DFT results

According to r2SCAN+U+rVV10, NiMn₃O₈ in R3̄m has a total magnetic moment per atom of 0.75 μ_B/atom. At the DFT (r2SCAN) level, Li₆Sr₂PbO₆ in R3̄ shows a total magnetic moment per atom of 0.00 μ_B/atom. At the DFT (r2SCAN) level, CaCo₂Ge₂ in I4/mmm shows a total magnetic moment per atom of 0.00 μ_B/atom. At the hybrid DFT (HSE06) level, K₃ReO₅ in P3₁21 shows a total magnetic moment per atom of 0.00 μ_B/atom. At the r2SCAN+rVV10 level, Zr2Se3 in C2/m shows a total magnetic moment per atom of 0.00 μ_B/atom. At the r2SCAN+U level, K₂Co₃(P₂O₇)₂·2H₂O in P2₁/c shows a total magnetic moment per atom of 0.00 μ_B/atom. At the r2SCAN+rVV10 level, SnCl₂F₂ in C2/c shows a total magnetic moment per atom of 0.00 μ_B/atom. At the DFT (r2SCAN) level, AgPdTi₂F₁₁ in C2/m shows a total magnetic moment per atom of 0.00 μ_B/atom. At the DFT (r2SCAN) level, GdBO3 in C2/c shows a total magnetic moment per atom of 0.00 μ_B/atom. In experiments on it, the saturation moment per atom is 1.32 μB (powder, 2 K, magnetisation saturated in 9 T). At the DFT (r2SCAN) level, Hf₃O₅ in P2₁ shows a total magnetic moment per atom of 0.00 μ_B/atom. At the DFT (r2SCAN) level, Zn₂Ti₃O₈ in P1̄ shows a total magnetic moment per atom of 0.00 μ_B/atom. According to DFT (r2SCAN), Zr4Cu3Au in Pmm2 has a total magnetic moment per atom of 0.02 μ_B/atom.